DFT results

DD-r2SCANH run on ilmenite LiNbO₃ finished: calculated smallest direct gap = 6.503 eV [experiment: LiNbO3 (R3c): smallest direct gap 4.12 eV (optical absorption)]
r2SCAN+rVV10 run on Ba₄Sb₂F (I4/mmm, No. 139) finished: mean Bader charge (Ba) = 1.21 e, mean Bader charge (Sb) = -1.97 e, mean Bader charge (F) = -0.89 e
r2SCAN+U run on CaV5O7 (P21/m) finished: field gradient Vzz (Ca) = 3.23 ×10²¹ V/m², field gradient's asymmetry (Ca) = 0.30, quadrupole coupling size (Ca) = 3.18 MHz, highest NQR line (Ca) = 0.676 MHz
r2SCAN + spin-orbit coupling run on KNa₂BN₂ (I4/mmm, No. 139), valence-band holes finished: Seebeck coefficient at 600 K (doping 1e+18 per cm³) = 826 μV/K, Seebeck coefficient at 600 K (doping 1e+19 per cm³) = 628 μV/K, Seebeck coefficient at 600 K (doping 1e+20 per cm³) = 429 μV/K, Seebeck coefficient at 600 K (doping 1e+21 per cm³) = 232 μV/K
r²SCAN run on MnFe₆Co₂ (C2/m, No. 12) finished: magnetic moment = 2.55 μB/atom
r2SCAN+rVV10 shifted to the HSE06 gap run on C₂H₅O₃Re (P2₁/c, No. 14) finished: refractive index at long wavelengths = 1.85, electronic permittivity = 3.42, refractive index at 589 nm = 1.89, birefringence at long wavelengths = 0.091, birefringence at 589 nm = 0.099, Abbe number = 31
r2SCAN with HSE06 band edges run on CaZr(SO₄)₃ (R3c, No. 161), Ca self-interstitial, in the growth that favours it most (remark: further charges may be stable) finished: formation energy with Fermi level at valence band top (charge +2) = -3.50 eV, formation energy with Fermi level at valence band top (charge +1) = 0.88 eV, formation energy with Fermi level at valence band top (charge 0) = 6.72 eV
r²SCAN run on CrU₂S₆ (P2₁/c, No. 14) finished: states at the Fermi level = 0.39 per eV per atom